DFT results

- CdZnSeS in #25: HSE calculated direct band gap 1.98 eV, mass density 4.95 g cm⁻³, decomposition energy (negative if stable) 44 meV per atom [experiment: Cd0.5Zn0.5S0.5Se0.5 (wurtzite, P63mc): band gap 2.45 eV (film, 300 K, optical transmission)]
- alpha-MnF4: r²SCAN E_form -2.57 eV per atom [experiment: MnF4 (phase not stated): formation enthalpy -1108 kJ/mol (298 K)]
- Mg2IrH5 in #107: r²SCAN atomic volume 9.1 Å3/atom
- Y2CBr2 in #166: r²SCAN+rVV10 total magnetic moment per atom 0.00 μB/atom
- Zr6NiTe2 in #189: DFT-LDA electronic density of states near the Fermi level (within about 0.4 eV) 0.731 states/eV per atom
- Na2CdSnS4 in I-42m: vdW-DF-cx directionally averaged hole effective mass (harmonic mean) 0.817 m_0
- Li2TmCuO4 in #12: r²SCAN (remark: 4f moments left out) total magnetic moment per atom 0.00 μB/atom
- calcite CaCO3 in R-3c, +0.8% biaxial strain in the (0001) plane: GGA-PBEsol lowest zone-center optical phonon frequency (negative if imaginary) 99.07 cm⁻¹, average κL at room temperature 3.190 W m⁻¹ K⁻¹, lattice thermal conductivity in the c direction at room temperature 3.172 W m⁻¹ K⁻¹, average lattice thermal conductivity of the isotopically pure crystal at room temperature 3.200 W m⁻¹ K⁻¹ [experiment: unstrained CaCO3 (R-3c): thermal conductivity 5.52 W/(m K) (along c, 273 K); unstrained CaCO3 (calcite, R-3c): thermal conductivity 3.4 W/(m K)]
- LiBeBr3 in #12: r²SCAN+rVV10 E_form -1.35 eV per atom
- white tin (Sn), under 1 GPa: LDA+SOC calculated electronic band gap 0.00 eV [experiment: Sn (I41/amd) at ambient pressure: band gap 0 eV (a metal, no gap)]
- NdPS in #62: r²SCAN (remark: 4f moments left out) total magnetic moment per atom 0.00 μB/atom
- Ti2Pt2GeSi in #115: GGA-PBEsol (remark: doubtful) static εr 23.5
- Ba2ZnN2 in I4/mmm: r²SCAN+rVV10 mass density 5.52 g cm⁻³, decomposition energy (negative if stable) -70 meV per atom, E_coh 3.81 eV per atom
- Sm3SbO7 in #38: r²SCAN static εr 20.4
- Rb3ReN3 in C2/m: r²SCAN total magnetic moment per atom 0.00 μB/atom
- MnBi2Te4 in R-3m, sheet, 1 layer: optB88-vdW cleavage energy Ecl 0.33 J m-2
- LiZn4P3 in #8: r²SCAN electron density-of-states effective mass 0.49 m_0, electron effective mass in the lightest direction 0.23 m_0, maximum directional electron effective mass 0.28 m_0, splitting between the lowest and next conduction bands at the conduction band minimum 1.64 eV, DOS effective mass md* for holes 0.77 m_0, minimum eigenvalue of the hole effective-mass tensor 0.27 m_0
- NaTlSe2 in #166: GGA-PBEsol elastic constant C33 52.49 GPa, elastic constant C44 19.39 GPa, ν (Hill average) 0.296, longitudinal acoustic velocity (polycrystalline average) 3.081 km/s, transverse elastic wave velocity in the polycrystal 1.658 km/s, Debye temperature from elastic constants 188.6 K
- anatase TiO2 in I41/amd: B3LYP calculated electronic band gap 3.85 eV [experiment: band gap 3.2 eV (anatase, bulk)]
- GaGe2Br7 in #2, gap: HSE06, wavelength: 589, thickness: 500: r²SCAN+D4 with independent particles and HSE06's gap, at long wavelengths n(0) (IPA) 2.07, Δn(ω→0) in the IPA 0.063
- EuRuAl2 in Cmcm: GGA-PBE E_form -0.44 eV per atom
- GeSc2Se2Te2 in Imm2, (100) surface, 5.6 Å film: SevenNet-0 (machine-learned potential) surface energy σ 0.08 J m-2
- PbFCl-type CaHBr, 2D sheet, 1 ML: DFT-LDA cleavage energy Ecl 0.20 J m-2
- 12R-Ba4CeMn3O12: GGA-PBE mass density 6.11 g cm⁻³, decomposition energy (negative if stable) -4 meV per atom, E_coh 5.59 eV per atom
- 3R-CaSi2, [1-100] axis strained uniaxially by -1.2%: PET-OMat-S (machine-learned potential) atomic volume 22.5 Å3/atom [experiment: unstrained CaSi2 (P-3m1): volume 22.25 Å³/atom (diffraction)]
- NiAs-type ScTe, [0001] axis strained uniaxially by +2.4%: GGA-PBEsol ρ(300 K) 49.3 micro-ohm cm
- TiPd2Cd in Fm-3m: r²SCAN calculated electronic band gap 0.00 eV
- Nb5Si3B in #193: r²SCAN atomic volume 14.8 Å3/atom
- LiBr2 in I4/mmm: r²SCAN+rVV10 atomic volume 27.7 Å3/atom
- CsMgFeF6 in #74: r²SCAN+U largest atomic magnetic moment 4.08 Bohr magnetons, saturation magnetisation μ_0M_s 0.00 T, ferromagnetic stabilization energy relative to the lowest competing magnetic order -32 meV per magnetic atom
- Na3Ca2SbO6 in #12: r²SCAN E_form -2.32 eV per atom
- rock-salt CaS in Fm-3m: PBEsol+D3 calculated minimum vertical band gap 3.003 eV [experiment: smallest direct gap 5.34 eV (NaCl structure, 2 K, at X)]